First-principles data

compound & space group & system & functional & remark & result & experimental value \\
\hline
CuC4ONH7Cl & C2/m & holes & r2SCAN+SOC & The holes are so heavy that they may hop rather than move in bands, which the calculation assumes & S at carrier concentration 1e+18 cm⁻³ and T = 900 K 785 uV/K; S at carrier concentration 1e+19 cm⁻³ and T = 900 K 586 uV/K; S at carrier concentration 1e+20 cm⁻³ and T = 900 K 387 uV/K; S at carrier concentration 1e+21 cm⁻³ and T = 900 K 182 uV/K & - \\
Y5C & R-3m & on the lattice of La5C & r2SCAN+SOC & - & electronic density of states near the Fermi level (within about 0.2 eV) 1.312 states/eV per atom & - \\
monoclinic silicon & #8 & - & r²SCAN & - & smallest silicon–silicon separation d_min 2.30 Å & - \\
orthorhombic Co5Ag3 & #25 & - & TASK & - & electronic density of states near the Fermi level (within about 0.2 eV) 0.712 states/eV per atom; spin polarization P close to the Fermi level -68.32 %; maximum site-projected spin moment 2.031 μB & - \\
rhombohedral YInSe3 & #160 & - & r2SCAN+rVV10 shifted to the HSE06 gap & - & computed E_onset − E_g 0.21 eV; optical absorption edge at 10 μm⁻¹ (direct transitions only) 2.99 eV; α_dir(589 nm) 3.0 per μm; ideal solar cell efficiency for a 0.5 μm thick absorber with direct absorption only 26.0 % & - \\
orthorhombic Sc2CoP & #38 & - & r²SCAN & - & net spin moment 0.00 μB/atom & - \\
trigonal RbW3Cl9 & #147 & - & r2SCAN+U & - & volume per atom 26.1 Å³ per atom & volume = 24.23 Å³/atom (298 K, diffraction) \\
tetragonal La4In2O & #139 & - & r²SCAN & - & net spin moment 0.00 μB/atom & - \\
orthorhombic Ag2Zn4Al5 & #55 & - & r²SCAN & - & absorptive part of the interband relative permittivity at 3 eV 9.5; absorptive part of the interband relative permittivity at 5 eV 2.0 & - \\
CdSnGe2P4 & I-4 & on the lattice of CdZnGe2P4 & HSE06 & - & computed VBM–CBM gap 0.00 eV & - \\
tetragonal cupric oxide & #131 & +1.5% (100) biaxial strain & r²SCAN & - & lowest ω_opt(Γ) (< 0 if imaginary) 174.3 cm^-1 & - \\
orthorhombic ScTi2NiCu2Al3 & #38 & - & r²SCAN & - & absorptive part of the interband relative permittivity at 0.5 eV 69; absorptive part of the interband relative permittivity at 0.75 eV 48; absorptive part of the interband relative permittivity at 1 eV 37; absorptive part of the interband relative permittivity at 1.25 eV 31; absorptive part of the interband relative permittivity at 1.5 eV 25; absorptive part of the interband relative permittivity at 2 eV 21 & - \\
YSbS3 & P21/m & electrons & HSE06+SOC & - & S at carrier concentration 1e+18 cm⁻³ and T = 900 K -673 uV/K; S at carrier concentration 1e+19 cm⁻³ and T = 900 K -476 uV/K; S at carrier concentration 1e+20 cm⁻³ and T = 900 K -278 uV/K; S at carrier concentration 1e+21 cm⁻³ and T = 900 K -76 uV/K & - \\
orthorhombic LaIrO3 & #62 & (120) surface plane & r²SCAN & - & VBM depth below vacuum 3.53 eV & - \\
C16H6O8Pb2 & C2/m & O vacancy, site 8j at 0.12 0.13 0.33, in equilibrium with the phases into which the crystal would decompose & r2SCAN+rVV10 with HSE06 band edges & - & E_f(q = +2, E_F = E_VBM) 0.50 eV; E_f(q = +1, E_F = E_VBM) 1.00 eV; E_f(q = 0, E_F = E_VBM) 2.21 eV; E_f(q = -1, E_F = E_VBM) 4.97 eV & - \\
Ca2Ag4InAl3 & P-4m2 & - & r²SCAN & - & average atomic basin volume of calcium from Bader analysis 15.2 Å³; average atomic basin volume of silver from Bader analysis 28.8 Å³; average atomic basin volume of indium from Bader analysis 24.4 Å³; average atomic basin volume of aluminum from Bader analysis 15.1 Å³ & - \\
trigonal CaBi2O6 & #162 & T/K = 300 & r²SCAN & - & frequency at 50% cumulative lattice thermal conductivity for 100 nm grains 86 cm^-1; frequency at 90% cumulative lattice thermal conductivity for 100 nm grains 215 cm^-1 & - \\
zinc-blende magnesium selenide & #216 & - & PBEsol, with the gap widened to HSE06's & - & electronic part of the relative permittivity after widening the bandgap to that of HSE06 4.2; static dielectric constant with the band gap corrected to the HSE06 value 6.5 & - \\
orthorhombic Ba3BPS7 & #62 & - & r2SCAN+rVV10 and r2SCAN & - & strongest infrared line wavenumber 851 cm^-1; maximum IR mode intensity 878 km/mol; summed IR intensity ΣI_IR 4312 km/mol; wavenumber of the highest-lying longitudinal polar phonon 870 cm^-1 & - \\
cubic La3Al5S12 & #230 & - & r²SCAN & - & √⟨u²⟩ per Cartesian component for La at 298 K 0.087 Å; √⟨u²⟩ per Cartesian component for Al at 298 K 0.087 Å; √⟨u²⟩ per Cartesian component for S at 298 K 0.087 Å & - \\
HfCo2Cu & P4/mmm & - & r²SCAN & - & ratio of absorption cross-section to particle volume for a small sphere suspended in water at wavelengths of 400 to 700 nm 9.0 μm²/μm³; ratio of absorption cross-section to particle volume for a small sphere suspended in water at wavelengths of 700 to 1350 nm 2.8 μm²/μm³ & - \\
B1 yttrium arsenide & - & - & HSE06+SOC & - & intrinsic thermopower at 300 K with a scattering rate proportional to the density of states -9 uV/K; intrinsic thermopower at 600 K with a scattering rate proportional to the density of states -14 uV/K; intrinsic thermopower at 900 K with a scattering rate proportional to the density of states -16 uV/K & - \\
rhombohedral Ag6ThBr12 & #148 & - & r2SCAN+rVV10 & - & computed E_g (with SOC) 0.00 eV & - \\
La4Rh8P9 & Cmcm & - & r²SCAN & - & optical dielectric constant (real part, 633 nm) 5.0; imaginary relative permittivity (2nk) at 633 nm 17 & - \\